DFT results

## thallium(I) hexafluorosilicate (Fm-3m, cubic)
the Bethe-Salpeter equation (on r2SCAN's bands) results
Bethe-Salpeter binding energy Eb of the first singlet exciton: 0.897 eV
splitting between the lowest singlet and the lowest bright exciton: 0.000 meV
offset above S1 of the lowest singlet exciton that is not optically dark: 0.000 meV
total oscillator strength of the lowest bright exciton: 12.73 per nm³
lowest bright exciton oscillator strength for optimally polarised light: 12.7 per nm³
exciton singlet–triplet splitting: 1014.4 meV

## YAlTe (P4/nmm, tetragonal)
r2SCAN+rVV10 results
calculated E_gap: 0.00 eV

## cotunnite-type SnCl2 (Pnma)
the Bethe-Salpeter equation (on r2SCAN's bands) results
Bethe-Salpeter binding energy Eb of the first singlet exciton: 0.519 eV
splitting between the lowest singlet and the lowest bright exciton: 106 meV
total oscillator strength of the lowest bright exciton: 1.24 per nm³
exciton singlet–triplet splitting: 395.5 meV

## thortveitite (scandium disilicate) (C2/m, monoclinic)
HSE06 results
calculated Eg^dir: 6.628 eV

## MoSiC2 (P-4m2, tetragonal)
MACE-MPA-0 (machine-learned potential) results
frequency of the lowest Γ-point optical mode (negative values denote imaginary frequencies): 206.1 cm⁻¹

## LaInGa (P63/mmc)
r2SCAN results
bulk elastic modulus: 62 GPa

## ZrPt5GaAl (I4mm, tetragonal), compare: mixture
LDA results
volume V calculated within the local density approximation (LDA): 14.82 Å³/atom
E_f (LDA): -0.949 eV/atom

## NiP2 (P-1)
r2SCAN results
volume: 14.4 Å³/atom
observed: NiP2 (C2/c): volume 14.59 Å³/atom (diffraction)

## β-LiRhO2
PBE results
calculated E_gap: 1.34 eV

## K3NaAu2As2 (P21/m, monoclinic), gap: HSE06, wavelength: 1550, thickness: 500
r2SCAN+rVV10 results
calculated EP at the smallest direct gap: 0.00 eV

## rutile iridium dioxide
r2SCAN results
ΔEf: -0.95 eV/atom
observed: formation enthalpy -240.16 kJ/mol (298 K)

## TiMoN (I41md, tetragonal)
MACE-MPA-0 (machine-learned potential) results
Voigt–Reuss–Hill shear modulus: 92.95 GPa
E_Hill: 246.3 GPa
C11: 483.4 GPa
C12: 164.0 GPa
C13: 189.4 GPa
C33: 223.6 GPa